Al₃NbTi₂ (Cmmm, #65)
functional: r²SCAN
bulk modulus: 132 GPa

Ni₃MgGe₂ (P6mm, #183)
functional: GGA-PBEsol
bulk modulus: 123 GPa

Ag₂Rh₄HfSi (P4/mmm, #123)
functional: GGA-PBEsol
bulk modulus: 212 GPa

Rb8Co3O8 (C2/m)
functional: r²SCAN
bulk modulus: 23 GPa

MnRh4AuGa2 (P4/mmm)
functional: r²SCAN
bulk modulus: 200 GPa

K3Li2Ag4Sb3S12 (I-4)
functional: r²SCAN+rVV10
bulk modulus: 35 GPa

SnZnTeO₆ (P3̄1c, #163)
functional: r²SCAN
bulk modulus: 192 GPa

AgRb₅O₂S (P4/mmm, #123)
functional: r²SCAN+rVV10
bulk modulus: 26 GPa

ZnNiGe (Pmmm, #47)
functional: GGA-PBEsol
bulk modulus: 118 GPa

NiCo₅ (Amm2, #38)
functional: r²SCAN
bulk modulus: 227 GPa

Ba2TbSbO6 (Fm-3m)
functional: r²SCAN
bulk modulus: 145 GPa

Al₂In₃Ti₃ (P6̄2m, #189)
functional: GGA-PBEsol
bulk modulus: 100 GPa

Pd₄RhTi₅ (P4/mmm, #123)
functional: r²SCAN
bulk modulus: 171 GPa

HfCu₂Se₃ (P2₁/m, #11)
functional: r²SCAN+rVV10
bulk modulus: 33 GPa

NaNO₂ (Imm2, #44)
functional: rVV10, Reuss's bound, as under hydrostatic pressure
bulk modulus: 30 GPa
lab value: bulk modulus 21.9 GPa (single crystal, X-ray diffraction in a diamond anvil cell)

Fe₃Sm₂Si₅ (P4/mnc, #128)
functional: r²SCAN
bulk modulus: 124 GPa